Computed values

Crystal, Space group, Case, experiment, Theory, Remark, Result
AlGa2Te3, "C2/m, monoclinic", -, -, HSE06 hybrid DFT, -, computed direct band gap 1.63 eV
SnRa3Se3S, "Cmc2_1, orthorhombic", -, -, HSE06 hybrid DFT, -, computed direct band gap 2.65 eV
AlCuIr, "P3m1, trigonal", -, -, r2SCAN meta-GGA, -, "near-Fermi-level density of states (DOS, window half-width ≈ 0.2 eV) 0.400 states/eV per atom; average v_F 5.992 10⁵ m/s; Voigt–Reuss–Hill shear modulus 82.99 GPa; VRH-averaged elastic modulus E 217.8 GPa; stiffness matrix element C11 334.6 GPa; stiffness matrix element C12 128.8 GPa"
Sb4C3, R-3m, -, -, PET-OMAD-S (machine-learned potential), -, lowest Γ-point phonon frequency excluding acoustic modes (imaginary reported as negative) -486.2 1/cm
NbCaSe2, "P-1, triclinic", -, -, r²SCAN+rVV10, -, ρ 5.73 g/cm3; ΔE vs. competing phases 244 meV per atom; E_coh per atom 4.98 eV per atom
MnCl2, P42/mnm, -, -, a study of an altermagnet's splitting in HSE06 (with r²SCAN+U's k-mesh correction), -, HSE06 mean altermagnetic band splitting 0.123 eV
PbBa3S4, "Pm-3m, cubic", -, -, r²SCAN+rVV10, -, electron band mass 0.26 mₑ
Pb2Sr2BrCl7, "Pm, monoclinic", wavelength: 1550, -, "at 1550 nm, r²SCAN carried to HSE06's gap by Miller's rule", -, "max. d_eff (phase-matched, λ = 1550 nm) 3.22 pm/V; squared phase-matched non-linear coefficient over refractive index cubed at 1550 nm 1.37 pm²/V²; powder SHG coefficient at 1550 nm 2.54 pm/V; maximum SHG coefficient d for all-parallel polarizations at 1550 nm 3.74 pm/V"
Mn2Se3, "R3m, rhombohedral", -, -, r2SCAN meta-GGA, -, maximum local moment m_max 3.94 μ_B; magnetization 0.87 T; absolute value of the spin polarization at E_F 100 %; energy of the lowest non-ferromagnetic order relative to the ferromagnetic state 16 meV per magnetic atom
Zr3Si, "Pm-3n, cubic", -, "Zr3Si (P42/n): formation enthalpy = -52 kcal/mol (single crystal, 298.15 K)", r2SCAN meta-GGA, -, E_f -0.35 eV per atom
black arsenic, -, "2D sheet, 2-layer stack", -, PBE+D3(BJ), -, cleaving energy 0.66 J/m2
AlGaBeO4, "R3m, rhombohedral", -, -, HSE06 hybrid DFT, -, computed band gap E_g 5.81 eV
Sb2Te3, Pnma, "sheet, 1 layer", -, PET-OMat-S+D3(BJ) (machine-learned potential), -, cleaving energy 0.43 J/m2
GaAl2P2As, "I-4m2, tetragonal", -, -, HSE06@PBE, -, computed band gap E_g 2.19 eV
Na2Tl2SiSe4, C2/c, -, -, DD-r²SCANH with spin-orbit coupling, -, "smallest vertical gap relative to the band gap E_g, both from DD-r2SCANH 0.27 eV"
zinc-blende boron monoarsenide, -, "+3% equibiaxial strain in (001), other strain components zero", -, DFT (PBEsol), -, electron band mass 0.30 mₑ
FeSiF6, "P-1, triclinic", -, -, r²SCAN+U, the magnetic order is undecided, total magnetic moment per atom 0.00 μB per atom
Lu3Ni, Pnma, -, -, DFT (PBE), -, ρ 10.09 g/cm3; ΔE vs. competing phases -19 meV per atom; E_coh per atom 4.58 eV per atom; DOS at the Fermi level 1.13 per eV per atom
CuPS, "Imm2, orthorhombic", -, -, r2SCAN meta-GGA, -, E_f -0.27 eV per atom
delafossite copper aluminum dioxide, "R-3m, rhombohedral", -, volume = 10.04 Å³/atom (diffraction), DFT (PBE), -, cell volume per atom 10.3 Å3/atom
Ba2Zn3, Fdd2, -, -, r2SCAN meta-GGA, -, ρ 5.36 g/cm3; ΔE vs. competing phases 76 meV per atom; E_coh per atom 1.84 eV per atom; DOS at the Fermi level 0.83 per eV per atom
VTeS, "P2_1/m, monoclinic", "double counting: fixed, kelvin: 600", -, PBEsol+DMFT at 600 K with a fixed double counting, -, "spectral weight on magnetic ions normalised to the total at the poorer edge of the DMFT energy gap, assigned 0 if there is no gap or a broad band sets it 0.0 %"
GaSb grown at 525 °C (anion share 0.45) with Cd at a doping level of 10^19 cm⁻³, -, -, -, VASP (PBEsol with hybrid band edges), "in holes, at the solubility limit", log10 doping limit (cm⁻³) 19.45
magnesium tetraborate (MgB4O7), "R-3, rhombohedral", -, -, DD-RSH-CAM, -, computed energy by which the lowest direct gap exceeds the band gap with the DD-RSH-CAM functional 0.01 eV
BaSbO3, Fm-3m, -, -, "r²SCAN, of the electrons alone, at long wavelengths", -, optical refractive index 2.455; optical anisotropy Δn 0.000
BiAu3K6, "Fm-3m, cubic", -, -, r2SCAN meta-GGA, -, total magnetic moment per atom 0.00 μB per atom
AlZn2CuS4, "I-4, tetragonal", -, -, HSE06 hybrid DFT, -, computed direct band gap 2.98 eV; ρ 3.76 g/cm3; ΔE vs. competing phases 5 meV per atom
OsOF3, "Cc, monoclinic", -, -, r2SCAN meta-GGA, -, ρ 6.96 g/cm3; ΔE vs. competing phases 17 meV per atom; E_coh per atom 4.46 eV per atom
ordered Mg0.5Zn0.5O, "P4/mmm, tetragonal", [001]–[100] shear strain: +4.5%, -, AM05+U, -, electron band mass 0.26 mₑ
TaSi2C3, I-4m2, -, -, DFT (PBEsol), -, bulk modulus K 212 GPa
magnesium thioaluminate (MgAl2S4), "I-42m, tetragonal", without spin polarization, -, r2SCAN meta-GGA, -, E_f -1.37 eV per atom
Zn2HgS3, "Imm2, orthorhombic", -, -, HSE06 with spin-orbit coupling, -, difference between the direct and fundamental band gaps (HSE06+SOC) 0.00 eV; spin–orbit lowering of the HSE06 gap E_g 0.01 eV